[PBEsol+DMFT] Ni3In (P63/mmc), +4.5% biaxial strain in the (11-20) plane, other dimensions held: electronic specific heat coefficient Cel/T = 30.144 mJ/(mol K²) [measured: Ni3In (P63/mmc): Sommerfeld coefficient = 51.6 mJ/(mol K²) (with the phonons' share taken from Ni₃Sn, at a low temperature, from the heat capacity, on a sintered polycrystal)]
[PBEsol+DMFT] LiZr₂Mo (P4/mmm): electronic specific heat coefficient Cel/T = 11.884 mJ/(mol K²)
[PBEsol+DMFT] NiPt3Te4 (Fmmm), +1% biaxial strain in the (001) plane: electronic specific heat coefficient Cel/T = 4.288 mJ/(mol K²)
[PBEsol+DMFT] NiCu (R-3m): electronic specific heat coefficient Cel/T = 13.436 mJ/(mol K²)
[PBEsol+DMFT] Pt₃Ni, (100)-oriented film, ~8 Å thick: electronic specific heat coefficient Cel/T = 22.000 mJ/(mol K²)
[PBEsol+DMFT] WVN (P3m1): electronic specific heat coefficient Cel/T = 6.657 mJ/(mol K²)
[PBEsol+DMFT] Ta₄TiAl₃ (Fmmm): electronic specific heat coefficient Cel/T = 19.712 mJ/(mol K²)
[PBEsol+DMFT] W7Ni (I4/mmm): electronic specific heat coefficient Cel/T = 9.416 mJ/(mol K²)
[PBEsol+DMFT] MoCr₃Rh₄ (I4/mmm) (remark: not the ground state): electronic specific heat coefficient Cel/T = 23.784 mJ/(mol K²)
[PBEsol+DMFT] LaMo2Si2C (P4/mmm), +0.8% uniaxial strain along [110]: electronic specific heat coefficient Cel/T = 8.052 mJ/(mol K²)
[PBEsol+DMFT] VCo₃ (R3̄m): electronic specific heat coefficient Cel/T = 10.468 mJ/(mol K²)
[PBEsol+DMFT] MnCo₄Pd (P3m1): electronic specific heat coefficient Cel/T = 75.06 mJ/(mol K²)
[PBEsol+DMFT] NiAlNO (P4/nmm): electronic specific heat coefficient Cel/T = 5.000 mJ/(mol K²)
[PBEsol+DMFT] PdSn (P6₃/mmc): electronic specific heat coefficient Cel/T = 2.552 mJ/(mol K²)
[PBEsol+DMFT] CoPdAs (F4̄3m): electronic specific heat coefficient Cel/T = 9.690 mJ/(mol K²)
[PBEsol+DMFT] PdNi₄Cu₄ (I4/mmm), (100)-oriented surface, 7.6 Å thick film: electronic specific heat coefficient Cel/T = 85.455 mJ/(mol K²)
[PBEsol+DMFT] RhCo₆Al (P6̄m2): electronic specific heat coefficient Cel/T = 60.032 mJ/(mol K²)
[PBEsol+DMFT] Cu₂AuGaS₄ (I4̄2m): electronic specific heat coefficient Cel/T = 17.560 mJ/(mol K²)
[PBEsol+DMFT] V₃CN₂ (Ima2), using the Ta₃CN₂ cell parameters: electronic specific heat coefficient Cel/T = 5.058 mJ/(mol K²)
[PBEsol+DMFT] Hf₂ZrCoCu₂Al₃ (Amm2), (110)-oriented surface, 5.6 Å thick film: electronic specific heat coefficient Cel/T = 19.584 mJ/(mol K²)
[PBEsol+DMFT] MgNi₅AsP (C2/c): electronic specific heat coefficient Cel/T = 18.352 mJ/(mol K²)
[PBEsol+DMFT] Nb₃C₂ (R3̄c), using the Zr₃C₂ cell parameters: electronic specific heat coefficient Cel/T = 9.495 mJ/(mol K²)
[PBEsol+DMFT] VPtO₄ (I4₁md) (remark: not the ground state): electronic specific heat coefficient Cel/T = 50.034 mJ/(mol K²)
[PBEsol+DMFT] VWB₂ (Amm2), external pressure of 10 GPa: electronic specific heat coefficient Cel/T = 4.856 mJ/(mol K²)